At the HSE06@PBE level, GaAlN2 (R3m, no. 160) (uniaxial strain ε = -1% along [1-100]) shows a calculated smallest direct gap of 3.992 eV.
According to DFT-PBE, Ag3AuAs4O12 (C2, no. 5) has a formation energy of -0.78 eV per atom.
According to r²SCAN+U+rVV10, MgFeOCl3 (P2_1/m, no. 11) has a largest atomic magnetic moment of 3.84 Bohr magnetons, a magnetization of 0.00 T and a ferromagnetic stabilization energy relative to the lowest competing magnetic order of -76 meV per magnetic atom.
According to PET-OMAD-S (machine-learned potential), SnHgS2 (P-4m2, no. 115) has a lowest optical phonon frequency at Γ (imaginary shown as negative) of -31.08 1/cm.
According to DFT-r2SCAN, SrHgO2 (R-3m, no. 166) has an average electron effective mass of 0.63 m₀.
According to DFT-PBEsol, Mg3Sb2 (P-3m1, no. 164) (pressurized to 1 GPa) (remark: without LO-TO splitting) has a highest optical phonon frequency at Γ of 251 1/cm.
At the DFT-r2SCAN level, LiCuF4 (Cmmm, no. 65) shows a calculated smallest direct band-gap energy Eg,dir of 1.24 eV.
According to r²SCAN+rVV10, for the best-conducting or the mean polarisation, La2In2I (P6_3/mmc, no. 194) (wavelength: 633, thickness: 10) has a first plasmon energy Ep (best-conducting or mean polarisation) of 11.58 eV.
According to r²SCAN+rVV10, cubic CsPbCl3 (Pm-3m, no. 221) has a magnetic moment per atom of 0.00 Bohr magnetons per atom.
At the DFT-PBEsol level, WMoC (R3m, no. 160) shows a volume of 12.2 A^3/atom.
At the PET-OMat-S+D3(BJ) (machine-learned potential) level, a two-dimensional crystal of SnSSe (Cm, no. 8) (1 ML) shows a cleavage energy Ecl of 0.33 J/m^2.
According to r²SCAN+D4, Au6SeS3 (Cm, no. 8) has a formation energy of -0.06 eV per atom.
According to DFT-r2SCAN, SrSi2 (I4_1/amd, no. 141) (at the lattice parameters of LaSi2) has a density of electronic states g(E) within roughly 0.2 eV on either side of the Fermi level of 0.243 states/eV per atom.
At the DFT-PBEsol level, V3As2Se3 (P-62m, no. 189) (remark: not the ground state) shows a magnetic moment per atom of 0.38 Bohr magnetons per atom.
According to DFT-r2SCAN, Zr5Tl3 (I4/mcm, no. 140) (NM calculation) has a volume of 22.9 A^3/atom.
At the r²SCAN+rVV10 level, ArNi2F6 (Fd-3m, no. 227) shows a formation energy of -1.74 eV per atom.
At the DFT-r2SCAN level, BaB2C2 (I4/mcm) shows a ρ of 4.57 g cm⁻³, a cohesive energy (E_coh) of 6.23 eV per atom and a DOS at the Fermi level of 0.036 per eV per atom.
According to PBE0, Cs6LaSc(AsO4)4 (C2/m, no. 12) has a formation energy of -2.06 eV per atom.
At the RPBE+D3 level, BeTe (F-43m) shows an average electron effective mass of 0.29 m₀.
According to DFT-r2SCAN, La2NH3 (R3m, no. 160) has a ρ of 5.07 g cm⁻³, an energy relative to competing phases of 29 meV atom⁻¹ and a cohesive energy (E_coh) of 4.25 eV per atom.
At the r²SCAN+rVV10 level, BaHgO2 (P63/mmc) shows a ρ of 6.57 g cm⁻³, an energy relative to competing phases of -127 meV atom⁻¹ and a cohesive energy (E_coh) of 3.96 eV per atom.
Experimentally, Na2Ca(CO3)2 (Pbca) has a volume of 12.20 Å³/atom (296 K, diffraction). According to DFT-r2SCAN, Na2Ca(CO3)2 (P1, no. 1) has a volume of 12.0 A^3/atom.
According to optB88-vdW, YAg2Sn (Fm-3m) has a volume of 22.1 A^3/atom.
According to DFT (LDA), a (010)-oriented Pt2Mo-type VNi2 surface (Immm, no. 71) (5.3 Å thick film) has a work function Φ of 4.69 eV.
At the DFT-PBE level, LiBe3B2 (P6/mmm, no. 191) shows a volume of 8.1 A^3/atom.
According to r²SCAN+U, FrFe2F7 (P4/mmm) has a formation energy of -2.74 eV per atom.
At the DFT-PBEsol level, Ru2RhPt (P4mm, no. 99) shows a density of electronic states g(E) within roughly 0.2 eV on either side of the Fermi level of 1.070 states/eV per atom, a mean magnitude of the group velocity on the Fermi surface of 4.905 10⁵ m/s, a VRH shear modulus G of 181.1 GPa, a Young's modulus (Voigt–Reuss–Hill average) of 456.2 GPa, a C11 of 618.6 GPa and a C12 of 119.6 GPa.
At the r²SCAN+rVV10 level, CsAg3Tl2P2 (R-3m, no. 166) shows a bulk modulus of 36 GPa.
According to DFT-HSE06, Mg3TeO6 (R-3, no. 148) has an ε∞ of 3.02, a frequency of the lowest Γ-point optical mode of 153 1/cm and a highest zone-centre phonon wavenumber with the longitudinal-optical (LO) correction of 819 1/cm.
According to DFT-r2SCAN, LiRuRhGe (F-43m) has a volume of 12.6 A^3/atom.
At the DFT-r2SCAN level, Cs3Er2Sb3 (Cmcm) shows a ρ of 5.16 g cm⁻³ and an energy relative to competing phases of 108 meV atom⁻¹.
According to MACE-MPA-0+D3(BJ) (machine-learned potential), a two-dimensional crystal of ε-InSe (2-layer slab) has a cleavage energy Ecl of 0.28 J/m^2.